First-principles data

According to r²SCAN+rVV10 and r²SCAN, WOCl4 [I4] (remark: signs depend on the cell's orientation) has a piezoelectric strain coefficient (d14) of -0.5 pC/N, a piezoelectric strain coefficient (d15) of 3.1 pC/N, a piezoelectric strain coefficient (d31) of -6.0 pC/N and a piezoelectric strain coefficient (d33) of 21.5 pC/N.
At the r²SCAN+rVV10 with HSE06 band edges level, Pm3̄m Sr₃BiN(100) on top of I4₁/a SrMoO₄(001) shows a valence offset (film less substrate) of 4.69 eV and a conduction offset (film less substrate) of 0.23 eV.
According to r2SCAN, BaNiZn₁₁ [C2/m] has an interband ε2 (0.5 eV) of 118, an interband ε2 (0.75 eV) of 64, an interband ε2 (1 eV) of 48, an interband ε2 (1.25 eV) of 38, an interband ε2 (1.5 eV) of 30 and an interband ε2 (2 eV) of 29.
According to r2SCAN, Ca₂Ir₄ZnAs₃ [P4̄m2] has a formation energy of -0.66 eV/atom.
At the LDA level, Ge₃Si [Pmm2] shows a volume of 21.2 Å³/atom.
At the r²SCAN+rVV10 level, C7H9Cl4Hg2NO [P-1] shows a volume of 13.3 Å³/atom. In the lab, it shows a volume of 13.79 Å³/atom (150 K, diffraction).
According to r²SCAN+rVV10, Tl₃YPu₂Te₆ [C2/m] has an electron mass (along a) of 6.3 m_e, an electron mass (normal to the ab plane) of 22 m_e and an electron mass (along b) of 24 m_e.
At the r²SCAN+rVV10 level, SnS2 on antimonene (remark: unreliable, as it has next to no gap) shows a binding energy of 11.5 meV/Å², a spacing of 3.61 Å and an interface dipole of 0.0495 eV.
At the r2SCAN level, CuAg₂Au₆ [C2/m] shows a colour CIELAB (L*) of 86, a colour CIELAB (a*) of 6, a colour CIELAB (b*) of 19 and a colour CIELAB (C*) of 20.
According to r2SCAN, La₃Ag₉Al₂ [Immm] has a states at the Fermi level of 0.55 per eV per atom.
At the PBEsol level, Ti₂VPt [P4/mmm] shows a resistivity times mean free path, ρλ (mean over directions) of 8.448 10⁻¹⁶ Ω m², a resistivity times mean free path, ρλ (in the basal plane) of 7.287 10⁻¹⁶ Ω m², a resistivity times mean free path, ρλ (along c) of 12.39 10⁻¹⁶ Ω m², a Poisson's ratio (Hill average) of 0.334, a longitudinal speed of sound in a polycrystal of 5.331 km/s and a transverse speed of sound in a polycrystal of 2.659 km/s.
According to r²SCAN + SOC, conduction-band electrons in Sr₆YGa(BO₃)₆ [R3̄] has a Seebeck coefficient at 600 K (doping 1e+18 per cm³) of -504 μV/K, a Seebeck coefficient at 600 K (doping 1e+19 per cm³) of -308 μV/K and a Seebeck coefficient at 600 K (doping 1e+20 per cm³) of -132 μV/K.
According to r²SCAN+rVV10, C₂₂H₂₀Ag₂F₆N₄O₆S₂ [P1̄] has an elastic constant (C11) of 18.2 GPa, an elastic constant (C12) of 11.8 GPa, an elastic constant (C13) of 12.0 GPa, an elastic constant (C22) of 27.3 GPa, an elastic constant (C23) of 18.2 GPa and an elastic constant (C33) of 34.8 GPa.
According to PBEsol, HfO₂ [Pmn2₁] (+2.25% shear strain between [100] and [010]) (remark: doubtful) has a hole mass (harmonic mean over directions) of 3.338 m_e.
According to HSE06+BSE, KNa2TlBrCl3 [Pm] (+3% biaxial strain in the (001) plane, other dimensions held) has a binding energy of the lowest direct exciton of 0.794 eV, an energy of the lowest bright exciton of 3.953 eV and a refractive index at 589 nm with excitons of 1.966.
At the r2SCAN level, Ta₁₄Te₁₁Se₁₅ [R3] shows a volume of 23.9 Å³/atom.
According to r2SCAN, the (0001) 1T-ZrTe₂ surface [P3̄m1] has a work function of 5.02 eV.
At the r2SCAN level, La₄NiGa₃ [Pmm2] shows a states at the Fermi level per eV per atom of its element (La 5d) of 0.91, a states at the Fermi level per eV per atom of its element (La 4f) of 0.099, a states at the Fermi level per eV per atom of its element (Ni 3d) of 0.48, a states at the Fermi level per eV per atom of its element (Ga 4s) of 0.023 and a states at the Fermi level per eV per atom of its element (Ga 4p) of 0.61.
According to r²SCAN+U+rVV10, TlCeVCl₆ [P3̄1c] has a formation energy of -1.92 eV/atom.
According to r²SCAN + SOC, hole carriers in hexagonal MoSi₂ (remark: The undoped crystal's own electrons and holes change the coefficient by 10 μV/K or more up to 10¹⁹ per cm³ at 300 K, up to 10²⁰ at 600 K and up to 10²⁰ at 900 K, and the second set's often at heavier doping and lower temperature too. Those values hang on the gap, and on giving electrons and holes the same relaxation time. HSE06 gives these bands a gap of 0.54 eV) has a highest power factor over relaxation time (with a coefficient of at least 100 microvolt per K, 600 K) of 25 ×10¹⁰ W/(m K² s).
At the HSE06 + SOC level, hole carriers in Zn₂NF [Pna2₁] shows a Seebeck coefficient at 600 K (doping 1e+18 per cm³) of 787 μV/K, a Seebeck coefficient at 600 K (doping 1e+19 per cm³) of 588 μV/K, a Seebeck coefficient at 600 K (doping 1e+20 per cm³) of 390 μV/K and a Seebeck coefficient at 600 K (doping 1e+21 per cm³) of 192 μV/K.
According to r²SCAN+rVV10, FrAmPo₂ [R3̄m] has a formation energy of -1.15 eV/atom.
According to r2SCAN, Na₂Si₂O₅ [P2₁] (remark: without LO-TO splitting) has a highest zone-center phonon of 1144 cm-1.
At the r²SCAN+rVV10 with HSE06 band edges level, F-43m ZnS(110) on P-1 In4Sn3O12(100) shows a valence offset (film less substrate) of 1.87 eV and a conduction offset (film less substrate) of 2.49 eV.